Formula; Space group; Case; lab value; Theory; Remark; Result
BaRu2O6; P-31m; -; -; HSE; -; formation energy from the elements -1.50 eV per atom
RbCoGe2O6; R3; -; -; r2SCAN+rVV10; -; K0 80 GPa
wurtzite CdSe; P63mc; -; volume = 28.05 Å³/atom (diffraction); r²SCAN; -; cell volume per atom 28.8 Å³/atom
Cs2GeF6; Fm-3m; -; -; HSE; -; static relative permittivity 6.0
CsFe2S3; Cmcm; -; -; r²SCAN; -; magnetization M 0.00 μB/atom
Nb2Sb3S4Cl; P-6m2; -; -; vdW-DF-cx; -; magnetization M 0.00 μB/atom
TlGaTe2; I4/mcm; -; -; G0W0@r2SCAN (with r2SCAN's spin-orbit coupling added); -; "calculated G0W0+SOC direct band gap 1.06 eV; calculated Eg,dir − Eg (G0W0+SOC) 0.00 eV"
K2PdH5; P4/mmm; -; -; r²SCAN; -; "crystallographic density Dx 2.51 g/cm3; energy above the convex hull of competing phases 28 meV atom⁻¹; cohesive energy (E_coh) 2.48 eV per atom; density of states at the Fermi level 0.08 per eV per atom"
NiRhH2; R-3m; -; -; r²SCAN; -; cell volume per atom 7.2 Å³/atom
CsCl-type ScCu; -; wavelength: 555, thickness: 10; -; PBEsol, from the optical spectrum; -; ωp,intra 5.25 eV
Zn6SiO8; P-42m; -; -; HSE; -; "calculated smallest valence-to-conduction band separation at the same k-point 3.35 eV; crystallographic density Dx 5.02 g/cm3; energy above the convex hull of competing phases 37 meV atom⁻¹"
KCuO; I4/mmm; -; -; HSE; -; formation energy from the elements -1.02 eV per atom
NiCu3; Pmmm; (110) surface, 6.2 Å film; -; r²SCAN; doubtful: it includes the strain energy of another functional's geometry; γ_surf 1.70 J/m^2
K2OSeCl4; P4mm; -; -; HSE; -; calculated band gap 3.63 eV
BePb2S2Se; P3m1; with the lattice vectors of BeCd2S2Se; -; WC; doubtful: the gap is so narrow that the bands may be crossed or inverted; calculated direct gap Eg,dir 0.756 eV
TaNb2GaB4; P-6m2; -; -; PBEsol with the coupling to phonons; -; Sommerfeld coefficient 9.30 mJ/(mol K²)
KInS2; R-3m; -; -; PET-OMat-S (machine-learned potential); -; formation energy from the elements -0.90 eV per atom
Re3Ga; Pm-3n; -; -; PET-OMAD-S (machine-learned potential); -; "arithmetic mean of the Voigt and Reuss shear moduli 78.31 GPa; Young's modulus E in the Hill approximation 215.7 GPa; second-order elastic constant C11 503.6 GPa; second-order elastic constant C12 187.4 GPa; second-order elastic constant C44 46.88 GPa; Poisson's ratio from the Hill-averaged bulk and shear moduli 0.377"
WMo2; I4/mmm; -; -; GGA-PBE; -; cell volume per atom 15.9 Å³/atom
NaSi2P3; Cmc21; -; -; r²SCAN; -; ion-clamped dielectric constant 8.99
KGa2I3Br4; P1; -; -; r2SCAN+rVV10; -; "crystallographic density Dx 4.00 g/cm3; cohesive energy (E_coh) 2.73 eV per atom"
Ti2RuAl; Fm-3m; -; -; GGA-PBEsol; doubtful; "EPC constant λ 0.896; electronic MFP λe (T = 300 K) 1.385 nm"
Cs2ZrI6; Fm-3m; under biaxial strain of +1.6% in the (001) plane; -; PBE0@PBE; -; calculated band gap 3.66 eV
U2Si; I4/mcm; -; -; r²SCAN; -; "crystallographic density Dx 13.34 g/cm3; cohesive energy (E_coh) 5.34 eV per atom; density of states at the Fermi level 1.58 per eV per atom"
LaCdSbO; P4/nmm; -; -; r²SCAN; -; magnetization M 0.00 μB/atom
Bi2AcO4I; P4/mmm; -; -; r2SCAN+rVV10; -; "crystallographic density Dx 8.69 g/cm3; cohesive energy (E_coh) 4.80 eV per atom"
B2 ScMg; Pm-3m; -; -; GGA-PBEsol; -; ρ(300 K) 26.8 uOhm cm
Ta2BeB3; Fmmm; -; -; r²SCAN; -; "crystallographic density Dx 11.81 g/cm3; energy above the convex hull of competing phases 6 meV atom⁻¹; cohesive energy (E_coh) 7.11 eV per atom; density of states at the Fermi level 0.20 per eV per atom"
WMoS4; Pmmn; isolated sheet, 2 layers thick; -; PET-OMat-S+D3(BJ) (machine-learned potential); -; cleaving energy 0.53 J/m^2
MgAg5Zn4; C2221; -; -; r2SCAN, for the best-conducting or the mean polarisation; -; lowest plasmon energy (best-conducting or mean polarization) 8.37 eV
Ti2NCl2; R-3m; -; -; r²SCAN; -; r2SCAN mean in-plane plasma frequency ωp,∥ 4.35 eV
MgHgSe2; P3m1; -; -; GGA-PBEsol; -; calculated direct gap Eg,dir 0.251 eV